Calculated properties

[r2SCAN meta-GGA] Ti2CaO5 [C2, monoclinic] (remark: has imaginary modes): high-frequency relative permittivity = 4.88, index of refraction = 2.21, birefringence Δn = 0.166, below-gap reflectance = 0.142, electronic contribution to the polarizability = 12.8 Å³ per formula unit, highest LO frequency of the IR-active modes = 886 1/cm
[r2SCAN and r2SCAN+rVV10] YLa3S6 [R-3, rhombohedral]: high-frequency relative permittivity = 5.34, ionic dielectric constant = 7.67, index of refraction = 2.31, birefringence Δn = 0.062, below-gap reflectance = 0.157, electronic contribution to the polarizability = 40.6 Å³ per formula unit
[r2SCAN and HSE06] CuSO4 (cupric sulfate) [Pnma, orthorhombic]: high-frequency relative permittivity = 3.00, ionic dielectric constant = 4.23, index of refraction = 1.73, birefringence Δn = 0.022, below-gap reflectance = 0.072, electronic contribution to the polarizability = 6.51 Å³ per formula unit; vs lab value: refractive index 1.733 (at 589 nm, 298 K)
[r2SCAN and r2SCAN+rVV10] In2SeS2 [I41md, tetragonal]: high-frequency relative permittivity = 4.79, ionic dielectric constant = 2.87, index of refraction = 2.19, birefringence Δn = 0.056, below-gap reflectance = 0.139, electronic contribution to the polarizability = 20.1 Å³ per formula unit
[HSE06 hybrid DFT] 3R-MoSe2 [R3m]: high-frequency relative permittivity = 12.6, index of refraction = 3.55, birefringence Δn = 1.408, below-gap reflectance = 0.315, electronic contribution to the polarizability = 11.8 Å³ per formula unit; vs lab value: MoSe2 (2H, P63/mmc): electronic permittivity 17.1 (in the basal plane, infrared reflectivity), refractive index 3.26 (at 400 nm, Kramers-Kronig reflectivity); MoSe2 (layered, uniaxial, P63/mmc): size of the birefringence 1.44 (at 1550 nm, optically negative, spectroscopic ellipsometry)
[r2SCAN+U and HSE06] LiYMo3O8 [P3m1]: high-frequency relative permittivity = 5.11, ionic dielectric constant = 13.9, index of refraction = 2.26, birefringence Δn = 0.530, below-gap reflectance = 0.150, electronic contribution to the polarizability = 22.1 Å³ per formula unit
[HSE06 hybrid DFT] C12H8CdN2O4S [P-421m]: high-frequency relative permittivity = 2.79, index of refraction = 1.67, birefringence Δn = 0.389, below-gap reflectance = 0.063, electronic contribution to the polarizability = 30.0 Å³ per formula unit
[HSE06 hybrid DFT] PtLaSbO6 [P312, trigonal]: high-frequency relative permittivity = 4.21, index of refraction = 2.05, birefringence Δn = 0.201, below-gap reflectance = 0.119, electronic contribution to the polarizability = 15.5 Å³ per formula unit